DFT (PBEsol) predicts that AlGaNb2O8 in Cm (remark: doubtful) has a CBM effective mass of 1.41 m0. HSEsol predicts that Cu3NiTe4 in P-43m has a V/N of 22.6 Å³ per atom. r2SCAN meta-GGA predicts that CaNiGa in Pnma has a reflectance at 450 nm of 48 %, a reflectance at 550 nm of 52 %, a reflectance at 633 nm of 55 % and a reflectance at 650 nm of 58 %. HSE06 hybrid DFT predicts that Ti₃Te₄Se₂ in P3m1 has a calculated band gap including spin-orbit coupling of 0.00 eV. HSE06 hybrid DFT gives the W_{Ta} defect in a-O₇₁.₄₃Ta₂₈.₅₇ (remark: this method missed its lab check; a learned potential made the glass) a σ[ε_vert(+1→0) − E_VBM] over sites of 0.27 eV, a σ[ε_vert(0→+1) − E_VBM] over sites of 0.23 eV, a σ[ε_vert(-1→0) − E_VBM] over sites of 0.36 eV and a σ[ε_vert(-2→-1) − E_VBM] over sites of 0.21 eV. r²SCAN+rVV10 predicts that Ba₃Ag₂Zn₂P₄ in P3̄m1 has a modulus of elasticity in shear of 37.2 GPa, an elastic modulus of 92.8 GPa, a Poisson's ratio σ of 0.25, a ρ_calc of 5.50 g/cc, an incompressibility K of 61.3 GPa and an AU of 0.05. r2SCAN meta-GGA predicts that ScMgRh₂ in P4/mmm has an unscreened free-electron (Drude) plasma energy of 5.63 eV, a lowest bare plasma energy over all polarisations of 5.44 eV, a lowest bulk plasmon energy of 9.44 eV, a plasmonic figure of merit −ε′/ε″ at 633 nm of 0.45, a fraction of incident sunlight absorbed by an opaque specimen of 39 % and a T_lum (film thickness 10 nm) of 35 %. r²SCAN with spin–orbit coupling gives MoFe2Ni in P4/mmm a μ_orb of Fe (spins ∥ a) of 0.037 Bohr magnetons and a μ_orb of Ni (spins ∥ a) of 0.032 Bohr magnetons. r²SCANh gives NaYbP₂S₆ in P1̄ a calculated VBM–CBM gap of 0.60 eV. HSE06 hybrid DFT predicts that CsLiCdBr₄ in P2₁/m has a calculated smallest direct band-gap energy Eg,dir of 4.19 eV and a calculated band gap including spin-orbit coupling of 4.13 eV. r²SCAN+rVV10 gives Li₂C₅O₅·2H₂O in C2/c a V/N of 9.6 Å³ per atom. When Li2C5O5·2H2O (C2/c) is measured, the volume is 10.04 Å³/atom (293 K, diffraction). revTPSS predicts that ordered Hf₀.₂₅Ti₀.₅Zr₀.₂₅N in P3m1 has a V/N of 10.7 Å³ per atom. r2SCAN meta-GGA gives Sc₃As₂Te in I4/mmm a modulus of elasticity in shear of 55.0 GPa, an elastic modulus of 135 GPa, a Poisson's ratio σ of 0.23, a ρ_calc of 5.15 g/cc, an incompressibility K of 82.5 GPa and an AU of 0.55. r²SCAN+rVV10 predicts that R-3c PrAlO3(01-12) on Fm-3m SrO(100) has a shortest interfacial contact distance of 2.36 Å. r²SCAN with HSE06 band edges gives the F_{O} defect in TlVO(SO₄)₂ in P2₁2₁2₁ (lattice site 4a (0.21 0.23 0.62), growth environment most favourable for its incorporation) (remark: further charges may be stable) a defect formation energy with EF halfway between the VBM and CBM of -0.02 eV. r²SCAN+rVV10 gives t-ZrO₂(101) deposited on SiB₃(110) a work of separation W_sep of 1.79 J/m2, a shortest interfacial contact distance of 1.42 Å and a dipole-induced potential shift at the interface of -0.66 eV. DFT (PBEsol) gives yttrium disilicide in C2/m an enthalpy of formation of -0.65 eV/atom. r2SCAN meta-GGA gives Fr₂RuF₆ in P3̄m1 a hull distance of 0.0 meV per atom, a ρ_calc of 6.16 g/cc and a formation energy per atom including spin-orbit coupling of -2.576 eV/atom. r²SCAN+rVV10 predicts that ordered PbTe₀.₅Se₀.₅ in R3̄m has an enthalpy of formation of -0.57 eV/atom. r2SCAN meta-GGA predicts that Y₂PtAgGa₄ in Amm2 has a Fermi-level density of states g(EF) in the presence of SOC of 0.26 per eV per atom. HSE03 predicts that a CdInPS(112̄0) slab in R3m (8.3-Å-thick slab) has a surface EA of 3.85 eV. r2SCAN meta-GGA gives LaPd₅ on a H-terminated diamond(111) substrate an interfacial energy of -0.38 J/m2. r2SCAN meta-GGA predicts that FeTi₆S₁₂ in C2/m has a stiffness matrix element C44 of 58.0 GPa, a stiffness matrix element C55 of 40.9 GPa, a stiffness matrix element C66 of 31.2 GPa, a stiffness matrix element C15 of -10.5 GPa, a stiffness matrix element C25 of -0.4 GPa and a stiffness matrix element C35 of -26.7 GPa. HSE06 with spin–orbit coupling predicts that electron transport in BaZr₂O₅ in C2/m has a 300 K Seebeck coefficient when doped to 1e+18 carriers per cubic centimeter of -516 μV K⁻¹, a 300 K Seebeck coefficient when doped to 1e+19 carriers per cubic centimeter of -320 μV K⁻¹, a 300 K Seebeck coefficient when doped to 1e+20 carriers per cubic centimeter of -141 μV K⁻¹ and a 300 K Seebeck coefficient when doped to 1e+21 carriers per cubic centimeter of -27 μV K⁻¹.